Simulation summary

When a 2D form of tetragonal BiCaFS2 (P4/nmm, tetragonal) (2L) is calculated with PET-OMat-S+D3(BJ) (machine-learned potential), the cleavage energy is 0.67 J/m2.
When Cu4I3Cl (P-43m) is calculated with DFT (PBEsol), the hole mass (harmonic mean over directions) is 0.428 m_e, the shear modulus (Hill average) is 15.47 GPa, the Young's modulus (Hill average) is 42.12 GPa, the highest zone-centre vibration of the computed cell is 194.7 cm⁻¹, the energy of mixing from CuI and CuCl in the F-43m structure is 21.50 meV/atom and the Poisson's ratio (Hill average) is 0.361.
When CuMn2O4 (P2/m) is calculated with r²SCAN+rVV10, the calculated band gap is 0.28 eV.
We ran HSE03 on 2H-SiC (P63mc) and found that its calculated smallest direct gap is 4.828 eV. When SiC (3C, F-43m) is measured, the smallest direct gap is 6.0 eV (298 K).
We ran r2SCAN meta-GGA on orthorhombic B4CoMo2 (Immm, orthorhombic) and found that its density is 7.54 g/cm³, its energy above competing phases is 204 meV/atom, its cohesive energy is 6.04 eV/atom and its states at Fermi level is 0.30 per eV per atom.
We ran HSE06 hybrid DFT on orthorhombic BrIZn (P2221, orthorhombic) and found that its calculated least direct gap is 3.79 eV.
When SrCa(O2)2 (C2) is calculated with r2SCAN meta-GGA, the net magnetic moment is 0.00 μB/atom.
We ran r²SCAN+U on tetragonal Co2F6Pd (P42/mnm, tetragonal) and found that its largest altermagnetic splitting is 0.23 eV, its mean altermagnetic splitting is 0.046 eV and its lead of the best altermagnetic order over the best other is 5.6 meV per magnetic atom.
When Si, doped with 10^19.4 cm⁻³ B, grown at 1200 °C is calculated with HSE (25% exact exchange in Si, 33% in Ge) defect energies in mass action, the log10 of the holes per cm³ is 19.40, the log10 of the solubility per cm³ is 19.68 and the supersaturation is -0.131 eV.
We ran r²SCAN+rVV10 on RbAsO2 (Pbcm) and found that its density is 4.20 g/cm³, its energy above competing phases is -37 meV/atom and its cohesive energy is 4.08 eV/atom.
We ran r2SCAN meta-GGA on Zr2Ni3Rh3 (Pmmm) and found that its volume is 14.1 Å³/atom.
We ran PBEsol+DMFT at 600 K with a fixed double counting on hexagonal AsCrTi (P-62m, hexagonal) (double counting: fixed, kelvin: 600) and found that its magnetic ions' share of the states at the poorer edge of the gap by DMFT, taken as 0 if there is no gap or a wide band sets it is 0.0 %.
When tetragonal CGe3 (P-4m2, tetragonal) is calculated with GFN1-xTB (tight binding), the volume is 18.3 Å³/atom.
When orthorhombic BaNb2O5 (Pmma, orthorhombic) is calculated with r2SCAN meta-GGA, the least plasma energy over polarisations is 3.26 eV, the share of sunlight that a flat surface absorbs is 49 % and the ratio of the second-greatest to the greatest of the three principal plasma energies is 0.95.
When ScMgGe (P63/mmc) is calculated with DFT (PBE) (remark: doubtful: it includes the strain energy of another functional's geometry), the formation energy is -0.46 eV/atom.
When orthorhombic O4PbSc2 (Cmcm, orthorhombic) is calculated with r2SCAN meta-GGA, the volume is 13.0 Å³/atom.
When zinc blende gallium antimonide (F-43m, cubic) (ε_biax = -1.2% in the (001) plane) is calculated with DFT (PBEsol), the shear modulus (Hill average) is 31.13 GPa, the Young's modulus (Hill average) is 78.62 GPa, the energy relative to the unstrained cell is 2.329 meV/atom, the mean in-plane stress, positive in tension is -1.045 GPa, the Poisson's ratio (Hill average) is 0.263 and the longitudinal speed of sound in a polycrystal is 4.137 km/s. When unstrained GaSb (F-43m) is measured, the shear modulus is 34.2 GPa (isotropic average of measured elastic constants), the Young's modulus is 85 GPa (polycrystal, 298 K) and the longitudinal speed of sound is 4.3 km/s. When unstrained GaSb (zincblende, F-43m) is measured, the Poisson's ratio is 0.31.
When hexagonal MgZn2 (P6/mmm, hexagonal) is calculated with a learned potential, at 300 K with vibrations, on a structure that the potential relaxed and DFT didn't, the volume at 300 K with vibrations by a learned potential is 17.24 Å³ per atom. As measured, MgZn2 (P63/mmc) has a volume of 16.23 Å³/atom (diffraction).
When the (11-20) surface of InGa4P5 (R3m) (7.8 Å film) is calculated with DFT (PBEsol), the mean distance to the nearest neighbour is 2.350 Å, the distance between the film's outermost nuclei is 6.845 Å and the shortest distance between two atoms is 2.319 Å.
We ran PET-MAD-S 1.6 (machine-learned potential) on an Al atom occupying a Ga lattice site (AlGa) in A15 GaMo3 (sublattice concentration 1/8) and found that its substitution energy is -0.33 eV.
When monoclinic NbS4 (C2/c, monoclinic) is calculated with HSEsol, the volume is 23.8 Å³/atom.
When trigonal BTl2Zr2 (P-3m1, trigonal) is calculated with r2SCAN meta-GGA, the volume is 21.1 Å³/atom.
When orthorhombic CsCuF5H (Ama2, orthorhombic) is calculated with r2SCAN meta-GGA, the density is 3.75 g/cm³, the energy above competing phases is 34 meV/atom and the cohesive energy is 3.45 eV/atom.
We ran HSE06@PBE on the (11-20) surface of Ca3S2Se (P-6m2) (6.0 Å film) and found that its calculated band gap is 2.70 eV.